| Crystal | Space group | System | Theory | Remark | Result | measured |
|---|---|---|---|---|---|---|
| RhZnLa$_3$S$_7$ | P6$_3$ | (10$\bar{1}$1) surface plane | DFT-r2SCAN | may be polar | surface energy 0.8 J/m² | - |
| Zn$_4$OS$_3$ | P$\bar{4}$3m | - | AFQMC | - | cohesive energy 3.261 eV/atom | - |
| ordered GeTe$_{0.5}$Se$_{0.5}$ | Pmc2$_1$ | - | r2SCAN and r2SCAN+rVV10 | - | static permittivity 158 | - |
| Pd$_2$YP$_2$ | P4/nmm | - | DFT-r2SCAN | - | interband ε2 (3 eV) 12; interband ε2 (5 eV) 6.6 | - |
| Pt$_3$Ca$_2$O$_8$ | R$\bar{3}$m | - | DFT-r2SCAN | - | volume 13 Å³ per atom | volume = 13.13 Å³/atom (diffraction) |
| CaI$_2$·2H$_2$O | C2/m | - | r2SCAN+rVV10 | - | highest phonon frequency 3655 cm-1; highest longitudinal phonon frequency at gamma 3655 cm-1; mean phonon frequency 815 cm-1; Debye temperature of the mean phonon frequency 1564 K; widest phonon gap 1914 cm-1; zero point energy 151.6 meV/atom | - |
| Y$_6$PTe$_3$S$_2$ | C2/m | - | r2SCAN+rVV10 | - | elastic constant (C11) 141 GPa; elastic constant (C12) 39.7 GPa; elastic constant (C13) 55.7 GPa; elastic constant (C22) 141 GPa; elastic constant (C23) 55.9 GPa; elastic constant (C33) 133 GPa | - |
| ScMg$_2$SbO$_6$ | R3 | - | DFT-r2SCAN | - | volume 11 Å³ per atom | - |
| Pt$_4$TiSe$_8$Te$_2$ | P3m1 | Cu$_\text{i}$[0], 45-atom supercell | rVV10 | - | density of states within about 0.4 eV of the Fermi level 0.424 states/eV per atom; spin polarisation near the Fermi level 12.96 %; net spin moment of the cell 1.024 μB; largest spin moment on one atom 0.324 μB | - |
| MgCaO2 | R3m | at 4 GPa | DFT-PBEsol | - | lowest optical phonon at the zone centre (negative if imaginary) 101.3 cm⁻¹; mean electronic relative permittivity 3.337; long-wavelength refractive index (mean over directions) 1.827; birefringence (extraordinary less ordinary index) -0.048 | - |
| Nb2RuCu | Cmmm | - | r2SCAN+D3(BJ) | - | energy of formation -0.1 eV per atom | - |
| ZnBa$_2$ | C2/m | - | DFT-r2SCAN | - | elastic constant (C11) 19.0 GPa; elastic constant (C12) 6.2 GPa; elastic constant (C13) 6.9 GPa; elastic constant (C22) 23.0 GPa; elastic constant (C23) 8.7 GPa; elastic constant (C33) 24.5 GPa | - |